## GdClF₂ (No. 63)
r²SCAN shifted to the HSE06 gap results
onset of direct absorption at 1 per μm: 6.62 eV
theoretical onset above band gap: 0.20 eV
onset of direct absorption at 10 per μm: 7.41 eV
direct absorption at 589 nm: 0.00 per μm
efficiency of an ideal solar cell 0.5 μm thick by direct absorption: 0.0 %

## ScMn₂Pt₃ (No. 12)
r2SCAN results
volume: 15.9 Å³ per atom

## Mg3Zr4 (P63/m)
r2SCAN results
formation energy: 0.04 eV per atom

## K₃Ca₂SnCl₉ (No. 164)
r²SCAN+rVV10 results
band centre from the valence band top (filled shells, Cl 3p): -2.44 eV

## Sc₃PdZn₈ (No. 160)
r2SCAN results
states at the Fermi level per eV per atom of its element (Sc 3d): 1.18
states at the Fermi level per eV per atom of its element (Pd 4d): 0.16
states at the Fermi level per eV per atom of its element (Zn 3d): 0.013

## quadruple perovskite Cu₃Mn₄ThO₁₂
r²SCAN+U results
bulk modulus: 212 GPa

## PrCuAl₃ (No. 107)
r2SCAN results
elastic constant (C11): 164 GPa
elastic constant (C12): 36.8 GPa
elastic constant (C13): 66.1 GPa
elastic constant (C33): 138 GPa
elastic constant (C44): 70.8 GPa
elastic constant (C66): 64.2 GPa

## La₃Pt₈Sb (No. 160)
r2SCAN results
unscreened plasma energy of free electrons: 2.43 eV
least unscreened plasma energy over polarisations: 2.21 eV
lowest plasmon: 12.55 eV
sunlight absorbed by an opaque piece: 45 %
daylight through a 10 nm film: 20 %
width of hyperbolic range: 0.00 eV

## Zr2ZnIn (Pmmm)
PBEsol results
remark: without LO-TO splitting
highest zone-center phonon: 205 cm⁻¹

## SrZnOS (strontium zinc oxysulfide) (No. 36)
r2SCAN results
bulk over shear modulus: 2.00
longitudinal sound speed: 5.07 km/s
transverse sound speed: 2.78 km/s
mean sound speed: 3.09 km/s
Debye temperature: 342 K
minimum lattice thermal conductivity: 0.82 W/(m K)

## BaZnBe₂F₈ (No. 12)
r²SCAN + spin-orbit coupling results
valence spin splitting: 0.00 meV
valence spin splitting coefficient α: 0.00 eV Å
conduction spin splitting: 0.00 meV
conduction spin splitting coefficient α: 0.00 eV Å

## ScFeRhSi₂ (No. 119)
r²SCAN + spin-orbit coupling results
orbital moments (spins along b, Rh): 0.002 μB
orbital moments (spins along [1 0 −0.08], Rh): 0.000 μB

## YSi2 (I41/amd), on the lattice of USi2
r2SCAN results
density of states within about 0.2 eV of the Fermi level: 0.395 states/eV per atom

## Sr₂Cu₂In₃ (No. 12)
r2SCAN results
interband ε2 (0.5 eV): 60
interband ε2 (0.75 eV): 37
interband ε2 (1 eV): 30
interband ε2 (1.25 eV): 26
interband ε2 (1.5 eV): 28
interband ε2 (2 eV): 16

## ZrPt₂Cu (No. 59)
r2SCAN results
elastic constant (C11): 314 GPa
elastic constant (C12): 116 GPa
elastic constant (C13): 174 GPa
elastic constant (C22): 365 GPa
elastic constant (C23): 131 GPa
elastic constant (C33): 303 GPa

## HfV₄O₆ (No. 62)
r²SCAN+U results
magnetic moment: 0.00 μB per atom

## GaSe (gallium selenide) (No. 12), point defect F_{Se}, site 4i at 0.34 0 0.94
r²SCAN+rVV10 with HSE06 band edges results
remark: further charges may be stable
transition level above valence band (+1/-1): 1.18 eV
transition level below conduction band (+1/-1): 0.98 eV

## AgV2O6 (P-1)
r²SCAN and HSE06 results
electronic permittivity: 6.88
ionic permittivity: 12.6
refractive index: 2.62
birefringence: 0.627
reflectance below the gap: 0.201
electronic polarisability: 16.5 Å³ per formula unit

## cubic potassium hexafluoromanganate(IV)
r²SCAN+U results
mean Bader basin volume (K): 18.6 Å³
mean Bader basin volume (Mn): 6.1 Å³
mean Bader basin volume (F): 14.9 Å³

## δ3-molybdenum mononitride
RPBE results
isotropic shear modulus: 200 GPa
isotropic Young's modulus: 496 GPa
isotropic Poisson's ratio: 0.237
elastic constant C11: 509 GPa
elastic constant C12: 173 GPa
elastic constant C13: 204 GPa
measured: shear modulus = 190 GPa (ultrasonic sound velocities)

## RhPt8 (I4/mmm), -1.5% uniaxial strain along [001]
MACE-MPA-0 (machine-learned potential) results
volume: 15.5 Å³ per atom

## CdZrZn₂ (No. 123)
r2SCAN results
density: 7.755 g/cm³
mean distance to the nearest neighbour: 2.866 Å
lattice constant a: 3.088 Å
lattice constant c: 7.508 Å
mean distance from the Cd site to its 12 nearest neighbours: 2.931 Å

## Ti₆AlC₄ (No. 63)
r2SCAN results
density: 4.53 g/cm³
energy above competing phases: 54 meV/atom
cohesive energy: 6.49 eV/atom
states at Fermi level: 0.41 per eV per atom

## tetragonal scheelite BVO (No. 88), point defect Cr_{V}
r²SCAN with HSE06 band edges results
emission width at 300 K (hole capture at charge 0): 0.59 eV

## KAcPdO₃ (No. 12)
r²SCAN shifted to the HSE06 gap results
refractive index at 589 nm (at 4° from c): 2.01
refractive index at 589 nm (nearly perpendicular to the bc plane): 2.29
refractive index at 589 nm (along b): 2.42

## NaSrAs (No. 189), (11-22) surface
r2SCAN results
remark: perhaps lowered by a distortion
surface energy: 0.73 J/m²

## SnGeO₃ (No. 148)
r²SCAN+rVV10 results
magnetic moment: 0.00 μB per atom

## Bi₆HfO₈(PO₄)₂ (No. 5)
r2SCAN results
remark: signs depend on the cell's orientation
electrons' part of the Pockels coefficient (r43): 0.15 pm/V
electrons' part of the Pockels coefficient (r32): 0.15 pm/V
electrons' part of the Pockels coefficient (r61): 0.05 pm/V
electrons' part of the Pockels coefficient (r22): 0.28 pm/V
electrons' part of the Pockels coefficient (r52): -0.01 pm/V
electrons' part of the Pockels coefficient (r41): 0.00 pm/V

## RbLiThS₃ (No. 63)
r²SCAN+rVV10 results
formation energy: -1.95 eV per atom

## BaSrCa2S4 (Imma)
r²SCAN+rVV10 results
electron mass (along c): 0.48 m_e
electron mass (along a): 0.48 m_e
electron mass (along b): 0.49 m_e

## C15H10Cl2N4O2 (P-1)
r²SCAN+rVV10 results
mean Bader basin volume (C): 9.1 Å³
mean Bader basin volume (H): 6.3 Å³
mean Bader basin volume (O): 14.0 Å³
mean Bader basin volume (N): 15.9 Å³
mean Bader basin volume (Cl): 30.7 Å³

## BaIr₂Al₅ (No. 71)
r2SCAN results
mean Bader basin volume (Ba): 28.0 Å³
mean Bader basin volume (Ir): 43.3 Å³
mean Bader basin volume (Al): 10.6 Å³